DFT results

When hexagonal In2Pd6P [P-62m] is calculated with DFT (r2SCAN), the elastic constant (C11) is 207 GPa, the elastic constant (C12) is 131 GPa, the elastic constant (C13) is 131 GPa, the elastic constant (C33) is 164 GPa and the elastic constant (C44) is 66.2 GPa.

When ZrIr2 deposited on ZnO(0001) is calculated with DFT (r2SCAN), the interface energy is -1.96 J/m².

We ran DFT (r2SCAN) on MgCu2SiS4 [Pmn21] (+1.5% biaxial strain in the (100) plane) and found that its mean electron mass is 0.26 electron masses.

When a (0001) slab of h-boron nitride (BN termination above BN) is calculated with r2SCAN+rVV10, the cleavage energy is 25.5 meV/Å² and the tensile surface stress averaged over directions is 0.1 N/m.

When a neutral Mo monovacancy in orthorhombic molybdenum diphosphide [Cmc21] (in the molybdenum-rich limit) is calculated with DFT (r2SCAN), the defect formation energy is 3.82 eV.

When rhombohedral GdKSe2 [R-3m] is calculated with r2SCAN+rVV10, the distance to the next valence band of its spin is 0.00 eV.

When orthorhombic FeBiBa2S5 [Pnma] is calculated with r2SCAN+rVV10, the largest spin moment within a sphere is 3.47 μB and the best other order less best altermagnet is -12 meV per magnetic atom. Experimentally, FeBiBa2S5 (Pnma) has an ordered moment of 3.78 μB (for Fe, at a low temperature, by neutron diffraction, on a powder).

We ran DFT (r2SCAN) on monoclinic SnGa3Zn [P21/m] and found that its states at the Fermi level per eV per atom of its element (Zn 3d) is 0.011, its states at the Fermi level per eV per atom of its element (Ga 4s) is 0.077, its states at the Fermi level per eV per atom of its element (Ga 4p) is 0.31, its states at the Fermi level per eV per atom of its element (Sn 5s) is 0.060 and its states at the Fermi level per eV per atom of its element (Sn 5p) is 0.31.